DFT results

## LiTlSiF6 (space group P312, trigonal)
r2SCAN meta-GGA results
electron mass m* in the basal (ab) plane: 0.74 m0
electron mass parallel to the c-axis: 1.8 m0

## SiP4Se2 (space group P-1, triclinic)
HSE06 hybrid DFT results
computed E_gap: 1.28 eV

## FrV(SO4)2 (space group P-3)
r²SCAN+U shifted to the HSE06 gap results
ordinary index n_o at 589 nm (E ⊥ c): 1.68
n (E ∥ c, λ = 589 nm): 1.66

## Ba3SrGe2O8 (space group Amm2, orthorhombic)
r2SCAN meta-GGA results
computed E_gap: 3.14 eV

## SrCe3S6 (space group P21/m)
r²SCAN+rVV10 results
net spin moment: 0.20 μB per atom

## RbPrCr2O8 (space group P-3m1, trigonal)
r2SCAN meta-GGA results
remark: 4f levels left out
E_hull: 12 meV/atom
ρ: 3.24 g/cm³

## CeY2N3 (space group P-3m1, trigonal)
r2SCAN meta-GGA results
bare conduction-electron plasma energy E_p: 2.53 eV
minimum Drude plasma frequency over polarization directions: 2.41 eV
energy of the lowest plasmon mode: 12.93 eV
absorptance averaged over the solar spectrum in the opaque limit: 71 %
visible light transmission (VLT) through a 10 nm film: 63 %
width of the hyperbolic region: 0.00 eV

## SrCa2Se3 (space group Immm, orthorhombic)
r²SCAN+rVV10 results
remark: without LO-TO splitting
ω_max(Γ): 208 1/cm

## Sr3Ge2Si2 (space group C2/m, monoclinic)
r2SCAN meta-GGA results
Ge-site V_zz: -11.4 ×10²¹ V/m²
EFG asymmetry parameter η at the Ge site: 0.98
absolute value of eQV_zz/h at the germanium nucleus: 54.1 MHz
maximum germanium nuclear quadrupole resonance (NQR) frequency: 8.27 MHz
Si-site V_zz: 4.79 ×10²¹ V/m²
EFG asymmetry parameter η at the Si site: 0.73

## FePt2(131) surface (space group Cmcm, orthorhombic), FePt2 termination above FePt2
r2SCAN meta-GGA results
out-of-plane displacement of outer platinum atoms (positive away from the slab centre): 0.00 Å
out-of-plane displacement of outer iron atoms (positive away from the slab centre): -0.08 Å

## C11H8BrNO3 (space group P-1, triclinic)
r²SCAN+rVV10 shifted to the HSE06 gap results
refractive index n at 42° from [100] (λ = 589 nm): 1.56
n (λ = 589 nm, E at 38° to c): 1.82
refractive index at 589 nm for light polarized at 9° to b: 2.84

## zincochromite (zinc chromite)
r2SCAN meta-GGA results
lattice parameter along the a axis: 8.323 Å
lab value: a = 8.327 Å (spinel, X-ray diffraction)

## K3Sr2IrO6 (space group C2/m, monoclinic)
HSE06 hybrid DFT results
computed E_gap: 1.71 eV

## Hf3Ta2NbN6 (space group P3m1, trigonal)
DFT (PBEsol) results
average DOS within approximately ±0.4 eV of the Fermi level: 0.286 states/eV per atom

## MgPd2Sb (space group P63/mmc)
r2SCAN meta-GGA results
absorptive part of the interband relative permittivity at 3 eV: 11
absorptive part of the interband relative permittivity at 5 eV: 8.2

## Hg5Zn7S12 (space group C2, monoclinic)
r²SCANh results
net spin moment: 0.00 μB per atom

## Ra2MnTaO6 (space group I4/mmm, tetragonal)
r²SCAN+U results
E_f: -2.97 eV per atom

## hafnium silicate (space group I41/amd, tetragonal), Hf vacancy complexed with interstitial H (V_Hf–H_i)
PBE0 results
remark: v_Hf–H_i(-5) may not be converged; v_Hf(-4) may not be converged
E_b ((V_Hf-H_i)[5−] formed from V_Hf[4−] + H_i[−], energy released on pairing): -0.92 eV

## Ba3ZnO4 (space group Pnma, orthorhombic)
r²SCAN+rVV10 results
cell volume per atom: 17.5 Å^3/atom

## Ba3SnP3 (space group P21/c), Sn vacancy
r²SCAN+rVV10 with HSE06 band edges results
remark: further charges may be stable
number of unpaired electrons per defect of charge +2: 0.00
number of unpaired electrons per defect of charge 0: 0.00
number of unpaired electrons per defect of charge -3: 1
number of unpaired electrons per defect of charge -4: 0.00

## ScNbO4 (space group Pnc2), electrons
r²SCAN+SOC results
thermoelectric power at 600 K and a carrier density of 1e+18 cm⁻³: -789 uV/K
thermoelectric power at 600 K and a carrier density of 1e+19 cm⁻³: -591 uV/K
thermoelectric power at 600 K and a carrier density of 1e+20 cm⁻³: -394 uV/K
thermoelectric power at 600 K and a carrier density of 1e+21 cm⁻³: -204 uV/K

## gallium(III) telluride (space group Cc, monoclinic), holes
HSE06+SOC results
peak relaxation-time-normalized power factor at 300 K: 4.4 ×10¹⁰ W/(m K² s)
peak relaxation-time-normalized power factor at 600 K: 14 ×10¹⁰ W/(m K² s)
peak relaxation-time-normalized power factor at 900 K: 24 ×10¹⁰ W/(m K² s)

## AuGaO2 (space group P63/mmc, hexagonal)
r2SCAN meta-GGA results
cell volume per atom: 12.0 Å^3/atom

## C19H13BrOS (space group P-1, triclinic)
r²SCAN+rVV10 shifted to the HSE06 gap results
n (λ = 589 nm, E at 47° to c): 1.66
n (λ = 589 nm, E at 43° to c): 2.05
refractive index at 589 nm for light polarized at 38° to b: 2.49

## cubic calcium metasilicate perovskite, under uniaxial strain of -4.5% in the [001] direction, other dimensions fixed
TASK results
computed E_gap: 6.32 eV

## TaNbRu4Rh2 (space group P4/mmm, tetragonal)
DFT (PBEsol) results
remark: without LO-TO splitting
ω_max(Γ): 215 1/cm

## LiMgMoF6 (space group P-31c, trigonal)
r²SCAN+U shifted to the HSE06 gap results
threshold energy for direct absorption of 1 per micrometer: 4.72 eV
computed optical absorption onset relative to E_g: 0.09 eV
threshold energy for direct absorption of 10 per micrometer: 7.56 eV
absorption coefficient at 589 nm from direct transitions: 0.00 per μm
maximum theoretical PV efficiency for a 0.5-micrometer-thick absorber (direct absorption only): 0.0 %

## Cs3Ca2InCl9 (space group P-3m1)
HSE06 hybrid DFT results
computed minimum direct band gap: 1.21 eV

## MgZnO2 (space group Pmmn)
HSE06+BSE results
refractive index n at 589 nm with electron-hole interaction: 1.970

## GeAsSe (space group Pnna, orthorhombic)
PET-MAD-S 1.6+D3(BJ) (machine-learned potential) results
cell volume per atom: 25.7 Å^3/atom
lab value: volume = 24.94 Å³/atom (diffraction)

## BaHgSnP2 (space group Cc), temperature: 600, bands: hse06, carriers: holes, doping: 19
strained cells' stresses (r²SCAN) results
longitudinal elastic constant supplied to AMSET: 88 GPa

## Nb4N5 on Si(110)
r2SCAN meta-GGA results
interface energy: 0.87 J m-2